We ran r²SCAN on a neutral missing aluminum atom (VAl) in Al₁₇CuBa₇Se₃₂ [P1] (in the aluminum-rich limit) and found that its formation energy is 0.3 eV.
When Au₃SrBa₂ [P-3m1] is calculated with r²SCAN, the unscreened plasma energy of free electrons is 4.03 eV, the least unscreened plasma energy over polarisations is 3.90 eV, the lowest plasmon is 9.20 eV, the plasmonic quality −ε1/ε2 at 633 nm is 0.45, the sunlight absorbed by an opaque piece is 44 % and the daylight through a 10 nm film is 58 %.
When B27 FeB is calculated with PBEsol, the volume is 8 Å³ per atom. As measured, FeB (Pnma) has a volume of 8.23 Å³/atom (300 K, diffraction).
When IrCdAsO₆ [P-31c] is calculated with r²SCAN, the largest spin moment within a sphere is 0.77 μB.
When Sn₂Pd₈As [P4/mmm] is calculated with r²SCAN, the unscreened plasma energy of free electrons is 3.21 eV, the least unscreened plasma energy over polarisations is 3.10 eV, the plasmonic quality −ε1/ε2 at 633 nm is 0.28, the sunlight absorbed by an opaque piece is 37 %, the daylight through a 10 nm film is 20 % and the width of hyperbolic range is 0.00 eV.
We ran PBEsol on BiGaSO6 [P312] and found that its bulk modulus is 165 GPa.
We ran r²SCAN on Zn₂Pt₃ [P4/mmm] and found that its permittivity at 633 nm (ε1) is -7.4 and its permittivity at 633 nm (ε2) is 17.
When PbU2S5 [P21/c] is calculated with r²SCAN, the mean electron effective mass is 13.00 electron masses.